half-Heusler ScPtBi, temperature: 600 K; r²SCAN; κ$_{L}$ 5.5 W/m·K; k$_{L}$ (no isotope scattering) 5.5 W/m·K; κ$_{ph}$ with boundary scattering for 100 nm grains 3.4 W/m·K; lattice thermal diffusivity 3.0 mm²/s; volumetric specific heat at constant volume 1.80 MJ/(m³ K); heat-capacity-weighted phonon–phonon linewidth in per cent of frequency 1.3
chalcopyrite CdSnAs2 (space group I-42d), at 300 K; r2SCAN+rVV10; κ$_{L}$ 8.0 W/m·K; k$_{L}$ (no isotope scattering) 8.2 W/m·K; κ$_{ph}$ with boundary scattering for 100 nm grains 3.1 W/m·K; lattice thermal diffusivity 5.7 mm²/s; volumetric specific heat at constant volume 1.41 MJ/(m³ K); heat-capacity-weighted phonon–phonon linewidth in per cent of frequency 1.3 [observed: thermal conductivity 7.5 W/(m K) (polycrystal, 300 K)]
Ge$_{2}$O$_{3}$F$_{2}$ (space group P$\bar{1}$, triclinic), temperature: 600 K; r²SCAN; κ$_{L}$ 4.3 W/m·K; k$_{L}$ (no isotope scattering) 4.3 W/m·K; κ$_{ph}$ with boundary scattering for 100 nm grains 3.6 W/m·K; lattice thermal diffusivity 1.1 mm²/s; volumetric specific heat at constant volume 3.86 MJ/(m³ K); heat-capacity-weighted phonon–phonon linewidth in per cent of frequency 3.7
Ba2SrUO6 (space group P21/c), at 300 K; r²SCAN; κ$_{L}$ 1.7 W/m·K; k$_{L}$ (no isotope scattering) 1.7 W/m·K; κ$_{ph}$ with boundary scattering for 100 nm grains 1.4 W/m·K; lattice thermal diffusivity 0.84 mm²/s; volumetric specific heat at constant volume 2.04 MJ/(m³ K); heat-capacity-weighted phonon–phonon linewidth in per cent of frequency 4.3
RuPSe (space group P2$_{1}$/c, monoclinic), temperature: 300 K; r²SCAN; κ$_{L}$,a 27 W/m·K; lattice thermal conductivity along the b axis 27 W/m·K; κ$_{lat}$ (c axis) 30 W/m·K
Sr$_{2}$Mn$_{2}$O$_{5}$ (space group Pbam, orthorhombic), temperature: 600 K; r2SCAN+U; κ$_{L}$,a 2.4 W/m·K; lattice thermal conductivity along the b axis 2.3 W/m·K; κ$_{lat}$ (c axis) 3.4 W/m·K
Ba$_{2}$SeF$_{2}$ (space group I4/mmm, tetragonal), temperature: 600 K; r2SCAN+rVV10; κ$_{L}$,a 2.3 W/m·K; lattice thermal conductivity along the b axis 2.3 W/m·K; κ$_{lat}$ (c axis) 1.3 W/m·K
V2Co2GaSb (space group I-42d), at 300 K; r²SCAN; κ$_{L}$,a 16 W/m·K; lattice thermal conductivity along the b axis 16 W/m·K; κ$_{lat}$ (c axis) 14 W/m·K
Rb2CrF5 (space group Pnma), at 300 K; r2SCAN+U; κ$_{L}$ 0.93 W/m·K; k$_{L}$ (no isotope scattering) 0.93 W/m·K; κ$_{ph}$ with boundary scattering for 100 nm grains 0.86 W/m·K; lattice thermal diffusivity 0.41 mm²/s; volumetric specific heat at constant volume 2.24 MJ/(m³ K); heat-capacity-weighted phonon–phonon linewidth in per cent of frequency 5.0
spinel AgInCr$_{4}$S$_{8}$, temperature: 300 K; r²SCAN; κ$_{L}$ 8.8 W/m·K; k$_{L}$ (no isotope scattering) 8.8 W/m·K; κ$_{ph}$ with boundary scattering for 100 nm grains 3.9 W/m·K; lattice thermal diffusivity 4.6 mm²/s; volumetric specific heat at constant volume 1.91 MJ/(m³ K); heat-capacity-weighted phonon–phonon linewidth in per cent of frequency 0.71
Fe$_{6}$O$_{7}$F$_{5}$ (space group C2, monoclinic), temperature: 300 K; r2SCAN+U; κ$_{L}$ 6.3 W/m·K; k$_{L}$ (no isotope scattering) 6.3 W/m·K; κ$_{ph}$ with boundary scattering for 100 nm grains 4.6 W/m·K; lattice thermal diffusivity 2.1 mm²/s; volumetric specific heat at constant volume 3.00 MJ/(m³ K); heat-capacity-weighted phonon–phonon linewidth in per cent of frequency 2.1
monoclinic Ag1 O4 Se1 (space group #15), evaluated at temperature T = 300 K; r²SCAN; κ$_{L}$ 2.8 W/m·K; k$_{L}$ (no isotope scattering) 2.9 W/m·K; κ$_{ph}$ with boundary scattering for 100 nm grains 2.2 W/m·K; lattice thermal diffusivity 1.4 mm²/s; volumetric specific heat at constant volume 2.01 MJ/(m³ K); heat-capacity-weighted phonon–phonon linewidth in per cent of frequency 3.7
CaYRh2Zn (space group Imm2), at 600 K; r²SCAN (remark: metallic, and in good metals electrons carry most of the heat; the lattice part leaves out scattering by electrons, so may be too high); κ$_{L}$ 1.6 W/m·K; k$_{L}$ (no isotope scattering) 1.6 W/m·K; κ$_{ph}$ with boundary scattering for 100 nm grains 1.4 W/m·K; lattice thermal diffusivity 0.79 mm²/s; volumetric specific heat at constant volume 2.07 MJ/(m³ K); heat-capacity-weighted phonon–phonon linewidth in per cent of frequency 3.5
Sr3YIrO6 (space group R-3c), at 300 K; r²SCAN; κ$_{L}$ 5.4 W/m·K; k$_{L}$ (no isotope scattering) 5.4 W/m·K; κ$_{ph}$ with boundary scattering for 100 nm grains 4.0 W/m·K; lattice thermal diffusivity 2.2 mm²/s; volumetric specific heat at constant volume 2.42 MJ/(m³ K); heat-capacity-weighted phonon–phonon linewidth in per cent of frequency 1.8
ordered W$_{0.5}$Mo$_{0.5}$TeS (space group P$\bar{6}$m2, hexagonal), temperature: 300 K; r2SCAN+rVV10; κ$_{L}$,a 56 W/m·K; lattice thermal conductivity along the b axis 56 W/m·K; κ$_{lat}$ (c axis) 1.4 W/m·K
Ba$_{2}$CuIrO$_{6}$ (space group I4/m, tetragonal), temperature: 300 K; r²SCAN; κ$_{L}$,a 3.9 W/m·K; lattice thermal conductivity along the b axis 3.9 W/m·K; κ$_{lat}$ (c axis) 2.4 W/m·K
Zn2TeS (space group P-4m2), at 300 K; r²SCAN; κ$_{L}$ 13 W/m·K; k$_{L}$ (no isotope scattering) 13 W/m·K; κ$_{ph}$ with boundary scattering for 100 nm grains 5.2 W/m·K; lattice thermal diffusivity 7.8 mm²/s; volumetric specific heat at constant volume 1.63 MJ/(m³ K); heat-capacity-weighted phonon–phonon linewidth in per cent of frequency 2.1
MgSb (space group Pbca, orthorhombic), temperature: 300 K; r2SCAN+rVV10; κ$_{L}$ 2.9 W/m·K; k$_{L}$ (no isotope scattering) 2.9 W/m·K; κ$_{ph}$ with boundary scattering for 100 nm grains 1.7 W/m·K; lattice thermal diffusivity 2.1 mm²/s; volumetric specific heat at constant volume 1.39 MJ/(m³ K); heat-capacity-weighted phonon–phonon linewidth in per cent of frequency 1.8
HP-clinoenstatite MgSiO$_{3}$, temperature: 300 K; r²SCAN; κ$_{L}$ 12 W/m·K; k$_{L}$ (no isotope scattering) 13 W/m·K; κ$_{ph}$ with boundary scattering for 100 nm grains 8.3 W/m·K; lattice thermal diffusivity 4.7 mm²/s; volumetric specific heat at constant volume 2.64 MJ/(m³ K); heat-capacity-weighted phonon–phonon linewidth in per cent of frequency 0.97 [observed: MgSiO3 (enstatite, Pbca): thermal conductivity 4.34 W/(m K) (293 K)]
double perovskite Y$_{2}$NiMnO$_{6}$, temperature: 300 K; r2SCAN+U; κ$_{L}$ 7.5 W/m·K; k$_{L}$ (no isotope scattering) 7.5 W/m·K; κ$_{ph}$ with boundary scattering for 100 nm grains 4.8 W/m·K; lattice thermal diffusivity 2.5 mm²/s; volumetric specific heat at constant volume 2.95 MJ/(m³ K); heat-capacity-weighted phonon–phonon linewidth in per cent of frequency 1.6
TmCuS$_{2}$ (space group Pnma, orthorhombic), temperature: 300 K; r²SCAN; κ$_{L}$,a 2.0 W/m·K; lattice thermal conductivity along the b axis 2.6 W/m·K; κ$_{lat}$ (c axis) 1.9 W/m·K
Ba$_{2}$LaInS$_{5}$ (space group Cmc2$_{1}$, orthorhombic), temperature: 600 K; r2SCAN+rVV10; κ$_{L}$,a 1.2 W/m·K; lattice thermal conductivity along the b axis 0.45 W/m·K; κ$_{lat}$ (c axis) 0.56 W/m·K
Sr$_{2}$MnN$_{3}$ (space group Cmce, orthorhombic), temperature: 600 K; r²SCAN; κ$_{L}$ 2.0 W/m·K; k$_{L}$ (no isotope scattering) 2.0 W/m·K; κ$_{ph}$ with boundary scattering for 100 nm grains 1.7 W/m·K; lattice thermal diffusivity 0.80 mm²/s; volumetric specific heat at constant volume 2.50 MJ/(m³ K); heat-capacity-weighted phonon–phonon linewidth in per cent of frequency 5.0
SrAgBiSe3 (space group P21/m), at 300 K; r2SCAN+rVV10; κ$_{L}$,a 0.70 W/m·K; lattice thermal conductivity along the b axis 1.1 W/m·K; κ$_{lat}$ (c axis) 0.78 W/m·K